DFT results

[PBEsol+DMFT] ScZrRuCo [P4mm, no. 99], (110) surface, 6.7 Å film: electronic specific-heat coefficient γ = 12.368 mJ/(mol K²)
[PBEsol+DMFT] LaNiO3 [R-3c], +3% biaxial strain in the (0001) plane, other dimensions held: electronic specific-heat coefficient γ = 11.370 mJ/(mol K²); vs experimental value: LaNiO3 (R-3c): Sommerfeld coefficient 11.7 mJ/(mol K²) (on a single crystal)